C18H10F8 [P-1, no. 2]
functional: DFT-HSE06
calculated E_g^dir: 2.78 eV
bandgap calculated with spin–orbit coupling (SOC): 2.72 eV

BaGaSi [P63/mmc, no. 194]
functional: DFT-r2SCAN
ΔE_f: -0.56 eV/atom

La5InSn3 [P63/mcm, no. 193]
functional: DFT-r2SCAN
maximum ρλ over the transport axes: 55.6 ×10⁻¹⁶ Ω m²
transport spin polarization: 5 %

SrMgAu10 [Pmmm, no. 47]
functional: DFT-r2SCAN
maximum ρλ over the transport axes: 23.3 ×10⁻¹⁶ Ω m²

Mg2InBi [P21/m]
functional: r²SCAN+rVV10
average interband contribution to Im(ε) in the 800–2500 nm range: 39

Cs3SrPu2Cl9 [P-3m1, no. 164]
functional: r²SCAN+U
Cl 3p orbital occupancy per atom: 5.6
band center ε_3p − E_VBM of occupied Cl states: -5.91 eV

Ca2LaCuSe4 [Cmcm, no. 63]
functional: r²SCAN+rVV10
elastic shear modulus: 32.5 GPa
Young's modulus: 82.7 GPa
Poisson's ratio (μ): 0.27
ρ: 5.06 g/cm³
bulk modulus −V(∂P/∂V): 60.5 GPa
universal elastic anisotropy (A_U): 0.39

Fm-3m Mg2Si(110) on P63/mmc MoTe2(0001), fit 2
functional: r²SCAN+rVV10
work per unit area to separate the interface into two free surfaces: 0.371 J/m2
shortest interatomic distance across the interface: 3.08 angstrom
interface dipole potential step ΔV: -0.121 eV

ScLaInSn [F-43m, no. 216]
functional: DFT-r2SCAN
lowest zone-center optical phonon frequency (negative if imaginary): 108.6 1/cm

Ag2GeSiS4 [Fmm2]
functional: DFT-PBEsol
remark: without LO-TO splitting
highest Γ-point phonon frequency: 509 1/cm

Sn3Se5 [P-3m1]
functional: r²SCAN+rVV10
ρ: 5.83 g/cm³
energy relative to competing phases: 21 meV/atom
cohesive energy E_c: 3.42 eV/atom
density of states at the Fermi energy: 0.12 per eV per atom

SrGd2O4 [Fd-3m, no. 227]
functional: r²SCAN and HSE06
frequency of the strongest IR mode: 243 1/cm
band strength A of the most intense IR absorption: 3102 km/mol
summed IR intensity ΣI_IR: 5214 km/mol
highest LO frequency of the IR-active modes: 544 1/cm

Pd7Ge2Sb [I4/mmm, no. 139]
functional: DFT-r2SCAN
CIE L*: 80
CIELAB red-green coordinate a*: -3
b* value: 6
metric chroma C*_ab: 7

Ta4VPd [Amm2, no. 38], +1% uniaxial strain along [100]
functional: DFT-PBEsol
calculated VBM–CBM gap: 0.00 eV

Rb2AsF5 [Cmcm]
functional: DFT-r2SCAN
ΔE_f: -2.69 eV/atom

beta-InSe, vacant selenium site (Va_Se), in the growth that favours it most
functional: r²SCAN+rVV10 with HSE06 band edges
formation energy ΔE_f with the Fermi level at the center of the bandgap: 1.27 eV

MgMnF4(001) [C2/c, no. 15], 5.5 Å film
functional: DFT-HSE06
largest atomic spin magnetic moment: 4.435 μ_B

Ag4Cu6F19 [I23]
functional: DFT-r2SCAN
energy above hull (E_hull): 42 meV/atom
cohesive energy E_c: 3.38 eV/atom
ρ: 5.12 g/cm³

Fr2PIBr4 [I4mm, no. 107]
functional: DD-r²SCANH
calculated direct band gap: 4.298 eV

davemaoite (CaSiO3) [Pm-3m, no. 221]
functional: DFT-HSE06
calculated E_g^dir: 6.93 eV
bandgap calculated with spin–orbit coupling (SOC): 5.84 eV

LiC2HO2 [P-1, no. 2], +3% uniaxial strain along [100]
functional: DFT-r2SCAN
cell parameter a: 3.425 angstrom
lattice parameter b: 4.917 angstrom
unit-cell edge length c: 7.375 angstrom
ρ: 1.792 g/cm³
nearest-neighbor distance averaged over all atoms: 1.315 angstrom
shortest Li–neighbor distance in the first coordination shell: 1.933 angstrom
experiment: LiC2HO2 (P-1): a = 3.339, b = 4.93, c = 7.474 Å (120 K, X-ray diffraction, on the paper's own axes)

LaY3In4(AsO4)8 [I-42m, no. 121]
functional: B3LYP
magnetic moment per atom: 0.00 Bohr magnetons per atom

Hf2ZrPtAu2Al3 [Amm2, no. 38]
functional: DFT-r2SCAN
ε″ (interband, 3 eV): 16
ε″ (interband, 5 eV): 9.9

Co2FeAl(111) on a chromium(III) chloride (0001) substrate
functional: r²SCAN+rVV10
shortest interatomic distance across the interface: 2.28 angstrom
interface dipole potential step ΔV: -1.60 eV

MnSb2O6 [C2/m, no. 12]
functional: r²SCAN+U
D(E_F) with spin-orbit interaction: 0.12 per eV per atom

MgSbSe2I [C2/m], +1.6% uniaxial strain along [100]
functional: DFT-PBEsol
lowest zone-center optical phonon frequency (negative if imaginary): 40.39 1/cm
average high-frequency dielectric constant: 9.696
n_∞ (orientational average): 3.114

Ti6Ru6OsAl [R-3, no. 148]
functional: DFT-r2SCAN
K_0: 234 GPa

NaLiYCl5 [C2/c, no. 15]
functional: r²SCAN+rVV10
density-of-states mass of conduction electrons: 4.5 m₀
N_C (300 K): 2.4e+20 per cm³
CB1–CB2 separation: 0.03 eV
hole effective mass m_p*: 4.7 m₀
density-of-states mass m_d* for holes: 8.0 m₀
effective density of states for holes at T = 300 K: 5.6e+20 per cm³

SrHI [P4/nmm, no. 129], at 300 K
functional: r²SCAN+rVV10
single-grain lattice thermal conductivity κ_l (a axis, 100 nm grain): 2.4 W/m-K
phonon thermal conductivity in the b direction inside one 100 nm grain: 2.4 W/m-K
single-grain lattice thermal conductivity κ_l (c axis, 100 nm grain): 1.4 W/m-K

GaCr4S8(311) [F-43m, no. 216], Cr termination above 2 S (out of 3 S) and Cr and, on the other side, S (out of 3 S) termination above S, Ga and 2 Cr
functional: DFT-r2SCAN
average surface formation energy: 0.56 J/m2
mean direction-averaged surface stress (tensile positive): 0.5 N/m

Ge2TeSe [R-3m], electrons
functional: r²SCAN + SOC
remark: The undoped crystal's own electrons and holes change the coefficient by 10 μV/K or more up to 10¹⁸ per cm³ at 300 K, up to 10¹⁹ at 600 K and up to 10²⁰ at 900 K, and the second set's often at heavier doping and lower temperature too. Those values, of which some even have their sign reversed, hang on the gap, and on giving electrons and holes the same relaxation time. r2SCAN usually makes a gap too narrow. HSE06 gives these bands a gap of 0.44 eV
Seebeck coefficient (1e+18 cm⁻³ doping, 300 K): -365 μV K⁻¹
Seebeck coefficient (1e+19 cm⁻³ doping, 300 K): -233 μV K⁻¹
Seebeck coefficient (1e+20 cm⁻³ doping, 300 K): -144 μV K⁻¹
Seebeck coefficient (1e+21 cm⁻³ doping, 300 K): -92 μV K⁻¹

Y2CrAlC [P4/mmm, no. 123]
functional: DFT-r2SCAN
Y 4d orbital occupancy per atom: 2.1
barycentre of the filled part of the Y 4d band referenced to the Fermi energy: -2.32 eV
Cr 3d orbital occupancy per atom: 4.8
barycentre of the filled part of the Cr 3d band referenced to the Fermi energy: -2.38 eV
Al 3p orbital occupancy per atom: 2.3
barycentre of the filled part of the Al 3p band referenced to the Fermi energy: -1.79 eV